DFT results

crystal & symmetry & case & method & remark & result & experiment \\
\hline
LaNiO3 & Pm-3m & - & r2SCAN+U & metallic, and in good metals electrons carry most of the heat & bulk-to-shear modulus ratio 1.71; longitudinal speed of sound 6.86 km s⁻¹; shear sound velocity 3.93 km s⁻¹; average acoustic velocity 4.37 km s⁻¹; Debye temperature T$_D$ 580 K; κ$_L$,min 1.6 W/(m·K) & LaNiO3 (rhombohedral perovskite, R-3c): Debye temperature = 465 K (single crystal, calorimetric, specific heat) \\
ZnY$_2$O$_4$ & C2/m & - & r²SCAN & - & V$_{zz}$ at the Zn nucleus -15.7 ×10²¹ V/m²; zinc electric field gradient (EFG) asymmetry parameter 0.07; absolute value of eQV_zz/h at the zinc nucleus 46.2 MHz; Zn NQR frequency ν$_{NQR}$ (highest line) 13.8 MHz & - \\
CoY$_2$C$_4$ & Ibam & - & r2SCAN + spin-orbit coupling & - & m$_{orb}$(Co) for M ∥ c 0.019 μB & - \\
Pnma NiSi(001) on Cmcm ZrTe5(010) & - & - & r2SCAN+rVV10 & - & interface separation energy 0.69 J m⁻²; shortest interatomic distance across the interface 2.48 Å; contact potential difference 0.18 eV & - \\
Co2NiPtCu6 & Pm & - & GGA-PBEsol & - & cell volume per atom 12 Å3/atom & - \\
CaRhPd2In4 & R-3m & - & r²SCAN & - & σ$_{abs}$/V for a small spherical nanoparticle in water at λ = 400–700 nm 26 μm²/μm³; σ$_{abs}$/V for a small spherical nanoparticle in water at λ = 700–1350 nm 5.7 μm²/μm³ & - \\
CaSbS$_2$Br & Pnma & (203) slab & r2SCAN+rVV10 & perhaps lowered by a distortion & surface energy σ 0.4 J m⁻² & - \\
hexagonal AuSn (10-10)/hexagonal MoS$_2$ (0001) contact & - & - & r2SCAN+rVV10 with HSE06 band edges & this method failed a lab check: a barrier's change between two metals on one substrate & φ$_{Bn}$ 0.44 eV; φ$_{Bp}$ 1.01 eV & - \\
RhGe$_4$P$_4$ & P1 & - & r²SCAN & - & unscreened plasma frequency 3.10 eV; v$_F$,rms 4.41 ×10⁵ m/s; resistivity–mean free path product (ρλ) 25.1 ×10⁻¹⁶ Ω m²; minimum plasma frequency 2.61 eV; largest principal plasma frequency 3.57 eV; product of resistivity and electron mean free path along the most favourable axis 20.8 ×10⁻¹⁶ Ω m² & - \\
V$_{15}$ScO$_{24}$ & P1 & - & r2SCAN+U & - & shear elastic modulus 92 GPa; elastic modulus 242 GPa & - \\
Ga$_5$CuMo$_2$ & Cmmm & - & r²SCAN & - & partial DOS of Mo 4d states at E$_F$ per eV and Mo atom 0.27; partial DOS of Cu 3d states at E$_F$ per eV and Cu atom 0.049; partial DOS of Ga 4s states at E$_F$ per eV and Ga atom 0.003; partial DOS of Ga 4p states at E$_F$ per eV and Ga atom 0.023 & - \\
CuPbAsO$_4$ & P-1 & - & r²SCAN & - & mean onsite force constant of the lead atoms 100 N/m; mean onsite force constant of the copper atoms 179 N/m; mean onsite force constant of the arsenic atoms 732 N/m; mean onsite force constant of the oxygen atoms 248 N/m & - \\
NbLu$_3$O$_7$ & Cmcm & - & GGA-PBEsol & - & transverse sound velocity v$_t$ of the polycrystalline aggregate 3.163 km s⁻¹; Debye temperature from elastic wave velocities 453.4 K & - \\
C$_{18}$H$_{12}$AuS$_{12}$ & P-1 & - & LDA & - & electronic DOS in a window of about ±0.4 eV centered on the Fermi energy 0.120 states/eV per atom & - \\
Na$_3$IrN$_6$O$_{12}$ & R-3m & - & r²SCAN & - & V$_{zz}$ at the N nucleus -6.54 ×10²¹ V/m²; absolute value of eQV_zz/h at the nitrogen nucleus 3.23 MHz; N NQR frequency ν$_{NQR}$ (highest line) 2.59 MHz & - \\
LuLiP$_2$S$_6$ & C2/c & - & r2SCAN+rVV10 & - & electron effective mass 1.20 m_e & - \\
SrIn6Sn4 & P-6m2 & - & r²SCAN & - & In 5s electron count per atom (filled states) 1.4; centroid of the occupied In 5s PDOS (E$_F$ = 0) -4.71 eV; In 5p electron count per atom (filled states) 1.7; centroid of the occupied In 5p PDOS (E$_F$ = 0) -3.56 eV; Sn 5s electron count per atom (filled states) 1.5; centroid of the occupied Sn 5s PDOS (E$_F$ = 0) -6.98 eV & - \\
rhombohedral Bi$_2$Se$_3$ & R-3m & - & r2SCAN+rVV10 & - & electron effective mass 0.18 m_e & electron mass = 0.15 m_e (trigonal, density-of-states) \\
Li2MgSi & P-43m & - & r²SCAN & - & V$_{zz}$ at the Si nucleus -0.131 ×10²¹ V/m²; silicon electric field gradient (EFG) asymmetry parameter 0.00 & - \\
PuRbO$_4$ & P2$_1$/c & - & r²SCAN & - & effective density of states in the valence band at room temperature 1.1e+21 cm⁻³; spacing between the uppermost valence band and the next one of like spin 0.00 eV; magnitude of the VBM offset between spin channels 0.01 eV & - \\
Sb$_2$O$_6$S & P2$_1$2$_1$2 & - & r2SCAN+rVV10 & - & calculated minimum direct band gap with spin-orbit coupling 4.45 eV & - \\
CdTe & - & on the r2SCAN+rVV10 structure & r2SCAN+rVV10 with independent particles and G0W0's gap & - & high-frequency dielectric constant 6.89 & electronic permittivity = 7.3 \\
Sn$_3$Te$_2$S & C2/c & - & r2SCAN+rVV10 & - & crystal density 6.09 g/cm³ & - \\
Be$_2$Si$_2$SbAs$_3$ & C2 & - & SevenNet-l3i5 (machine-learned potential) & - & B$_0$ 69 GPa & - \\